First-principles data

VI2 (Pnma); hybrid DFT (HSE06); calculated E_g 3.17 eV
W2S3Se (P3m1); PBE0@PBE; calculated E_g 1.92 eV
Ta3NbC2 (P3m1), same cell size and shape as Ta3VC2; DFT-LDA; calculated E_g 0.00 eV
GeBi3SbTe7 (P3m1), +2.4% equibiaxial strain in (0001); r2SCAN+rVV10; calculated E_g 0.49 eV
LuBiSe3 (Cmc21); r2SCAN+rVV10; calculated E_g 1.91 eV
MgAlSi (Cmcm); DFT (r2SCAN); calculated E_g 0.00 eV
Ca2PbO4 (Pbam); DD-r2SCANH with spin-orbit coupling; calculated E_g 3.58 eV; vs observed: optical gap 2.94 eV (from a Tauc plot, at an unstated temperature, by diffuse reflectance, on a powder)
Na3HTe (Pm-3m); hybrid DFT (HSE06); calculated E_g 3.59 eV
Ca2Au2ZnAs (Pmc21), non-spin-polarized; DFT (r2SCAN); calculated E_g 0.00 eV
CuAl2-type CuIn2; DFT (r2SCAN); calculated E_g 0.00 eV
Cs2TaVO6 (P21); hybrid DFT (HSE06); calculated E_g 4.99 eV
beta-Ag3SBr; hybrid DFT (HSE06); calculated E_g 2.05 eV; vs observed: Ag3SBr (cubic anti-perovskite, Pm-3m): band gap 0.97 eV (film, photothermal deflection spectroscopy)
Ca2CSb (I4/mmm); hybrid DFT (HSE06); calculated E_g 1.11 eV
YBr3 (C2/m), two-dimensional crystal, 2-layer stack; HSE06@PBE; calculated E_g 5.24 eV
HgMnO3 (Pnma); r2SCAN+U; calculated E_g 0.11 eV
Si2CN4 (Aea2), +3.6% equibiaxial strain in (001); SCAN; calculated E_g 4.66 eV
KN3 (R-3m); DFT (r2SCAN); calculated E_g 4.63 eV
Cs2BiPaO6 (Fm-3m); DFT (r2SCAN); calculated E_g 1.31 eV
Li2SrCaF6 (Cm); an optimally tuned hybrid with spin-orbit coupling; calculated E_g 12.59 eV
AgBaO2 (Cmcm); r2SCAN+rVV10; calculated E_g 0.00 eV
ZnCdTe2 (P-4m2); HSE06+D3(BJ); calculated E_g 1.80 eV
KSiBO4 (C2); DD-r2SCANH; calculated E_g 9.08 eV
ScTeI (Pmmn); vdW-DF3-opt2; calculated E_g 0.54 eV
AgLuTe2 (P-3m1); hybrid DFT (HSE06); calculated E_g 1.24 eV